LiNbWO6 [P3] was studied in HSE, where its computed energy gap equals 4.29 eV.
Within HSE, Cd2PI [Pmc21] is found to have a computed energy gap of 2.15 eV.
TiO2-II [Pbcn] was studied in HSE, where its computed energy gap equals 4.19 eV. As measured, TiO2 (Pbcn) has a band gap of 3.18 eV (powder, nanostructure, valence-loss EELS and UV-VIS diffuse reflectance).
Sr3SnS4 [Cmc21] was studied in r²SCAN, where its computed energy gap equals 1.37 eV.
Within HSE06@PBE, InGaP2N4O2 [P1] is found to have a computed energy gap of 4.60 eV.
Within HSE06@PBE, Sb2Se2Te [R-3m] (+3% biaxial strain in the (0001) plane, other dimensions held) is found to have a computed energy gap of 0.57 eV.
A (0 1 0)-oriented surface of Fe3CoPdNi [Amm2] (film 3.7 angstroms in thickness) was studied in GGA-PBE, where its computed energy gap equals 0.00 eV.
Within r²SCAN+rVV10, Ba3B2Se6 [R-3c] is found to have a computed energy gap of 2.78 eV.
rock salt calcium telluride was studied in GGA-PBE, where its computed energy gap equals 1.43 eV. Measurements on CaTe (Fm-3m) find an optical gap of 4.1 eV.
RbCoO2 [I-42d] was studied in HSE, where its computed energy gap equals 2.84 eV.
CuAu-ordered InGaP2 [P-4m2] (under biaxial strain of +3% in the (001) plane, other dimensions fixed) was studied in HSE06@PBE, where its computed energy gap equals 1.39 eV. Experiment gives unstrained Ga0.5In0.5P (alloy, F-43m) a band gap of 1.9 eV (298 K, direct, random alloy (disordered Ga/In)).
Within r²SCANh, Ca2Sb [I4/mmm] is found to have a computed energy gap of 0.53 eV.